DFT results

| Crystal | Space group | Case | Theory | Remark | Result | measured |
|---|---|---|---|---|---|---|
| BaSrGe4O6 | Amm2, orthorhombic | - | rSCAN | doubtful: it includes the strain energy of another functional's geometry | formation energy from the elements -2.02 eV/atom | - |
| CuNbO3F | P-1, triclinic | - | DFT (r2SCAN) | - | stiffness matrix element C45 -14.8 GPa; stiffness matrix element C46 0.4 GPa; stiffness matrix element C56 -1.3 GPa | - |
| calcium lanthanum iron oxide (CaLa3Fe4O12) | Pm, monoclinic | - | DFT (r2SCAN) | - | bulk modulus 176 GPa | - |
| gadolinium indium sulfide (GdIn3S6) | P21/m, monoclinic | - | r2SCAN shifted to the HSE06 gap | - | calculated optical absorption onset relative to Eg 0.29 eV; direct absorption onset at α = 10 μm⁻¹ 3.00 eV; absorption coefficient at 589 nm from direct transitions 0.00 per μm; ideal solar cell efficiency η (thickness L = 0.5 μm, direct absorption) 15.8 % | - |
| TiZn2Si | P4/mmm | -1% biaxial strain in the (001) plane | DFT (PBEsol) | without LO-TO splitting | highest phonon wavenumber at q = 0 (without LO–TO splitting) 357 cm^-1 | - |
| iron palladium bromide (FePdBr4) | I-4, tetragonal | - | r2SCAN+U+rVV10 | - | separation of the two highest valence bands in the VBM spin channel 0.00 eV | - |
| hafnium vanadium telluride (Hf3VTe8) | R-3m, rhombohedral | - | r2SCAN+rVV10 | - | exfoliation energy normalised by in-plane area 18.2 meV/Å^2; exfoliation energy E_exf 79 meV/atom; interlayer binding energy for an energetically more favourable stacking 21.0 meV/Å^2; density of states D(EF) of the free-standing layer 0.45 per eV per atom; work function W of the 2D sheet 5.26 eV | - |
| intermetallic Fe4Co5 | I4/mmm, tetragonal | using the Fe4Pd5 cell parameters | DFT (PBEsol) | - | density of states within about 0.2 eV of the Fermi energy 1.033 states/eV per atom; spin polarization near the Fermi level -66.74 %; maximum atom-resolved spin moment 2.869 μ_B | - |
| Ba2Mn(OH)6 | P21/c, monoclinic | - | r2SCAN+U | - | Ba phonon band center 96 cm^-1; Mn phonon band center 181 cm^-1; O phonon band center 320 cm^-1; H phonon band center 1626 cm^-1 | - |
| KNa4GeAs3 | Pnma | - | r2SCAN + spin-orbit coupling | - | valence-band spin splitting 0.00 meV; valence-band spin-splitting coefficient α 0.00 eV Å; spin splitting ΔCB 0.00 meV; conduction-band spin-splitting coefficient α 0.00 eV Å | - |
| Heusler Co2MnSi | - | - | rev-vdW-DF2 | - | magnetization M 1.25 μB per atom | saturation moment per atom = 1.248 μB (L2_1 full Heusler, 100 K, SQUID magnetometry) |
| Cu4GaTe5 | R3m | - | r2SCAN+rVV10 | metallic, and in good metals electrons carry most of the heat | ratio of bulk to shear moduli (K/G) 5.35; longitudinal wave speed cL 3.49 km/s; transverse sound velocity 1.35 km/s; average sound velocity 1.53 km/s; T_Debye 155 K; κL,min 0.40 W/mK | - |